Formula	Symmetry	Case	measured	Theory	Remark	Result
SrCo(CO3)2	P-1	(011) surface, ending in O over O and C	-	r2SCAN+U	-	magnetization integrated within the sphere around each topmost Co atom 2.60 μB
ZnAlNOF6	C2/m	(001) surface plane	-	r2SCAN	-	surface ionisation energy 7.6 eV
C10H28Cl4P4Si	P-1	-	-	r2SCAN+rVV10	-	energy above the hull (EAH) 34 meV per atom; energy of cohesion 3.87 eV atom⁻¹; theoretical density 1.46 g/cc
Gd3InO6	R-3	-	-	r2SCAN	-	lowest optical phonon frequency at Γ 78 cm⁻¹
Co2Ni3Pt5Cu6	P1	P1 order with 41% unlike pairs	-	BEEF-vdW	doubtful: it includes the strain energy of another functional's geometry	formation energy 0.0 eV atom⁻¹
TaV2Ru3	P4/mmm	-	-	r2SCAN	-	reflectance at 450 nm 65 %; reflectance at 550 nm 63 %; reflectance at 633 nm 62 %; reflectance at 650 nm 61 %
Co2GeO3	P-1	-	-	r2SCAN+U	-	2p orbital population per O atom (occupied states) 5.1; centre of gravity of the occupied O 2p states with respect to the top of the valence band -4.33 eV
Na4Ga3Ge3O12Br	P-43n	(211) surface plane, half a layer of O termination above O, half a layer of Na, NaGaGeO (out of NaGaGeO2) and 2 O, from the bulk band edges	-	r2SCAN	-	surface EA 3.7 eV
TlPbMn2Cl8	P-3	-	-	r2SCAN+U+rVV10	-	μ_0M_s 0.32 T
La2AgAl3	P6_3/mmc	-	-	r2SCAN	-	energy width ΔE of the hyperbolic window 0.00 eV; mean imaginary part of the interband dielectric function from 800 to 2500 nm 43
WRhPtNi	I-4m2	(100) surface plane, 5.7 Å film	-	vdW-DF	-	workfunction 4.7 eV
C10H11N3O2	P-1	-	-	r2SCAN+rVV10	-	formation energy -0.1 eV atom⁻¹
Ta(110) coating on HfO2(−111) (baddeleyite type)	-	-	-	r2SCAN+rVV10 with HSE06 band edges	-	ΦBn 1.75 eV
BaMgF4	Cmcm	-	BaMgF4 (Cmc21): density = 4.5 g/cm³	r2SCAN+rVV10	-	theoretical density 4.73 g/cc; energy above the lowest-energy combination of other phases 13 meV per atom; energy of cohesion 5.32 eV atom⁻¹
C20H32MnN6O12	P-1	-	-	r2SCAN+rVV10	-	energy above the hull (EAH) 133 meV per atom; energy of cohesion 4.67 eV atom⁻¹; theoretical density 1.58 g/cc
La2Pd2O5	P42/m	-	-	r2SCAN	-	formation energy -2.4 eV atom⁻¹
TiGeO4	Cmmm	mobile electrons	-	HSE06 with spin–orbit coupling	-	Seebeck coefficient at 900 K and a carrier concentration of 1e+18 cm⁻³ -598 uV/K; Seebeck coefficient at 900 K and a carrier concentration of 1e+19 cm⁻³ -401 uV/K; Seebeck coefficient at 900 K and a carrier concentration of 1e+20 cm⁻³ -215 uV/K; Seebeck coefficient at 900 K and a carrier concentration of 1e+21 cm⁻³ -93 uV/K
ordered Mg0.2Cd0.8S	R3m	Li-on-Mg substitution (Li_{Mg}), in the growth that favours it most	-	r2SCAN+rVV10 with HSE06 band edges	-	defect formation energy E^f for a mid-gap Fermi level 0.27 eV
Be2Al2Si2P5N	P1	-1.2% uniaxial strain along [100]	-	r2SCAN	doubtful	total (electronic + ionic) dielectric constant 11
Sc2PdCuGa4	Amm2	-	-	r2SCAN	-	elastic shear modulus 64.9 GPa; Young's modulus (Y) 163 GPa; Poisson coefficient 0.26; theoretical density 6.86 g/cc; modulus of hydrostatic compression 113 GPa; universal elastic anisotropy (AU) 0.48
β-quartz SiO2	-	-	volume = 13.23 Å³/atom (diffraction)	r2SCAN	-	volume 14 Å3/atom
Cu2CdSnSe2S2	C2	-	-	HSE06 with spin–orbit coupling	-	intrinsic thermopower along the most conductive direction at 600 K -484 uV/K; intrinsic thermopower along the most conductive direction at 900 K -317 uV/K; Seebeck coefficient S of the undoped material at 600 K along the axis of second-highest conductivity -450 uV/K; Seebeck coefficient S of the undoped material at 900 K along the axis of second-highest conductivity -278 uV/K; zero-doping Seebeck coefficient at 600 K in the third most conductive principal direction -455 uV/K; zero-doping Seebeck coefficient at 900 K in the third most conductive principal direction -280 uV/K
C20H13IO2S	P-1	-	-	HSE06	-	computed band-gap energy 3.7 eV
Pb2AuUS5	Cmc2_1	-	-	r2SCAN+rVV10	-	magnitude of ms(U) with SOC 1.10 μB
Sn6As2Se3S	C2/m	119Sn Mössbauer spectrum	-	r2SCAN+rVV10	-	mean isomer shift δ with respect to CaSnO3 or SnO2 3.24 mm/s
Yb2IrIn8	P4/mmm	-	-	r2SCAN	-	σ_abs/V for a small spherical nanoparticle in water at λ = 400–700 nm 14 μm²/μm³; σ_abs/V for a small spherical nanoparticle in water at λ = 700–1350 nm 3.3 μm²/μm³
Bi2Cu2Al2S3Cl8	P63/m	-	-	r2SCAN+rVV10	-	conduction-band effective mass parallel to the ab plane 0.58 m₀; electron effective mass along c 0.63 m₀
ordered In0.2Al0.8Sb	Imm2	-	-	TASK	-	computed band-gap energy 1.9 eV
Y6Bi2SbTe3	C2/m	-	-	r2SCAN+rVV10	-	elastic shear modulus 37.0 GPa; Young's modulus (Y) 93.2 GPa; Poisson coefficient 0.26; theoretical density 6.76 g/cc; modulus of hydrostatic compression 64.2 GPa; universal elastic anisotropy (AU) 1.6
Sc3BiSb2	C2/c	-	-	HSE06	-	computed band-gap energy 0.0 eV
La3UO6Cl3	P6_3/m	-	-	r2SCAN	-	incompressibility 83 GPa
Cs2RuCl5Br	I4mm	-	-	PBEsol	-	average DOS within approximately ±0.2 eV of the Fermi level 0.732 states/eV per atom; spin polarization near EF -99.99 %; highest spin magnetic moment among all atomic sites 1.216 μB